rhombohedral Bi₂GeS₄ (R-3m, no. 166) by r2SCAN+rVV10 -> G-modulus 25 GPa, Young modulus 62 GPa
rhombohedral Np₃Rb₂CsS₈ (R3m, no. 160) by r2SCAN+rVV10 -> average Bader volume of Cs 40.0 Å³, average Bader volume of Rb 29.6 Å³, average Bader volume of Np 19.3 Å³, average Bader volume of S 35.0 Å³
tetragonal Cu₄Zr₆HfY (I4mm, no. 107) by MACE-MPA-0 (machine-learned potential) (remark: without LO-TO splitting) -> ω_max(Γ) 179 cm⁻¹
VF5 (P212121) by r2SCAN+rVV10 shifted to the HSE06 gap -> long-wavelength refractive index 1.77, high-frequency dielectric constant 3.13, index of refraction at 589 nm 1.81, optical anisotropy Δn in the long-wavelength limit 0.100, birefringence value (Δn) at λ = 589 nm 0.112, νd 24
tetragonal Ni₉Fe₂Mn (P4/mmm, no. 123) by DFT (r2SCAN) -> EFG tensor eigenvalue Vzz for Mn 0.11 ×10²¹ V/m², EFG asymmetry (Mn) 0.00, abs(CQ) for Mn 0.842 MHz, highest NQR transition frequency for Mn 0.253 MHz, EFG tensor eigenvalue Vzz for Fe -0.02 ×10²¹ V/m²
monoclinic C₄H₇I₂NS₂ (Cc, no. 9), under uniaxial strain of +0.8% in the [010] direction by DFT-PBEsol -> softest optical mode frequency at q = 0 (negative if unstable) 20.56 cm⁻¹, average high-frequency dielectric constant 3.871, long-wavelength refractive index n∞ averaged over polarisation directions 1.968
orthorhombic AuCuSb₂ (Amm2, no. 38) by DFT (r2SCAN) -> calculated band gap with SOC 0.00 eV
tetragonal NbP₂S₈(001) surface (P-4n2, no. 118), S termination above 2 S, P and S, from the bulk band edges by hybrid DFT (HSE06) -> surface electron affinity (EA) 3.7 eV
Ra2MgUO6 (Fm-3m) by DFT (r2SCAN) -> shortest U–O bond length 2.09 Å, shortest Mg–O bond length 2.16 Å, shortest Ra–O bond length 3.01 Å
L12 Fe₃Ge by DFT (r2SCAN) -> average volume per atom 12 A^3/atom [lab value: Fe3Ge (P63/mmc): volume 12.21 Å³/atom (diffraction)]
cubic CrTi₃C₄ (Pm-3m, no. 221) by DFT (r2SCAN) -> ρ 5.15 g/cm^3, energy above the convex hull of competing phases 78 meV per atom, cohesive energy of the solid 6.66 eV atom⁻¹, D(EF) 0.73 per eV per atom
Pnma Sb2S3(100) on I-4 Hg2GeSe4(001) by r2SCAN+rVV10 -> work of separation 0.29 J m-2, minimum atom–atom distance between film and substrate 2.78 Å, interface dipole (ID) -0.26 eV
monoclinic Y₆Ge₃SeS₂ (C2/m, no. 12) by DFT (r2SCAN) -> optical dielectric constant (real part, 633 nm) 4.6, optical dielectric constant (imaginary part, 633 nm) 9.9
monoclinic Rh₂Y₃Ge₄ (C2/m, no. 12) by DFT (r2SCAN) -> average Bader volume of Y 15.7 Å³, average Bader volume of Rh 20.5 Å³, average Bader volume of Ge 22.4 Å³
monoclinic Ca₅SrO₆ (C2/m, no. 12) by rigid-ion Morse (force field) -> compression modulus 110 GPa
monoclinic UCrPb₂O₆ (C2/m, no. 12) by r2SCAN+U -> electron band mass 0.35 mₑ
tetragonal Ni₂FeScC (P4/mmm, no. 123) by DFT (r2SCAN) -> optical dielectric constant (real part, 633 nm) 2.7, optical dielectric constant (imaginary part, 633 nm) 17
orthorhombic ZnBa₂S₃ (Pnma, no. 62), T/K = 300 by r2SCAN+rVV10 -> κL 2.2 W/m-K, isotopically pure lattice thermal conductivity 2.2 W/m-K, phonon thermal conductivity for a grain size of 100 nm 1.5 W/m-K, thermal diffusivity α (lattice only) 1.5 mm²/s, isochoric volumetric heat capacity 1.48 MJ/(m³ K), heat-capacity-weighted anharmonic linewidth (% of frequency) 2.0
rhombohedral ZnCd₄S₅ (R3m, no. 160) by DFT (r2SCAN) -> dominant Raman mode frequency 238 cm⁻¹, percentage share of the strongest Raman line in the spectrum's area 25, Raman efficiency of the strongest peak 63 ×10⁻⁹ per cm per sr, Raman scattering efficiency dS/dΩ summed over all modes 250 ×10⁻⁹ per cm per sr, orientationally averaged clamped-ion permittivity 5.51
hexagonal Al₂ZnNaN₃ (P6₃/mmc, no. 194) by DFT (r2SCAN) -> ΔHf -0.9 eV atom⁻¹
S substituting for Ge at the Al(001)/Ge(001) interface, 1.55×10¹⁴ atoms/cm² by hybrid DFT (HSE06) (remark: another sort of site lies lower; an idealized interface; the same calculation in r2SCAN failed its lab check) -> n-type SBH modulation by the interfacial dopant, relative to the undoped contact -0.11 eV
orthorhombic Rh₃CoV₂ (Cmmm, no. 65) by DFT (r2SCAN) -> average volume per atom 13 A^3/atom
Hf2Ag (I4/mmm) by hybrid DFT (HSE06) -> density of states within about 0.2 eV of the Fermi energy 0.301 states/eV per atom, ⟨vF⟩ 5.816 10⁵ m/s
tetragonal Bi₂AgY (P4/nmm, no. 129) by r2SCAN+rVV10 -> ⟨q_Bader⟩(Y) 1.64 e, ⟨q_Bader⟩(Ag) -0.27 e, ⟨q_Bader⟩(Bi) -0.69 e
pyrite-type cadmium peroxide, p-type carriers by HSE06 + SOC -> maximum PF/τ at 300 K 18 ×10¹⁰ W/(m K² s), maximum PF/τ at 600 K 60 ×10¹⁰ W/(m K² s), maximum PF/τ at 900 K 99 ×10¹⁰ W/(m K² s)
MoSi2-type TaNi₂(001)/sulvanite-type Cu₃VSe₄(110) stack by r2SCAN+rVV10 (remark: this method failed a lab check: work of separation) -> work of separation 2.22 J m-2
orthorhombic Ag₂CsCl₃ (Immm, no. 71) by GAM -> softest optical mode frequency at q = 0 (negative if unstable) 24.14 cm⁻¹, average high-frequency dielectric constant 3.127, long-wavelength refractive index n∞ averaged over polarisation directions 1.768
hexagonal gallium nitride, Ca-Ca pair (CaGa–CaGa) by hybrid DFT (HSE06) (remark: the host may rearrange around Ca_Ga–Ca_Ga(+1)) -> association energy (Ca_Ga⁰ + Ca_Ga⁺ -> (Ca_Ga–Ca_Ga)⁺, > 0 is attractive) 0.71 eV
monoclinic PuCdLiO₅ (C2/c, no. 15) by r2SCAN+U -> ΔHf -2.0 eV atom⁻¹
Ca4InN (Cmcm) by r2SCAN+rVV10 -> d(log moment)/d(log volume) 0.48, bulk modulus under hydrostatic loading 37.2 GPa
monoclinic Ho₂NBrCl₂ (C2/m, no. 12) by hybrid DFT (HSE06) (remark: 4f levels left out) -> calculated minimum vertical gap between the valence and conduction bands 3.51 eV
tetragonal ZnSrPF (P4/nmm, no. 129), neutral Zn vacancy (VZn), Zn-rich conditions by DFT (r2SCAN) -> E_f (unrelaxed) 2.40 eV, change in net magnetic moment 0.0 Bohr magnetons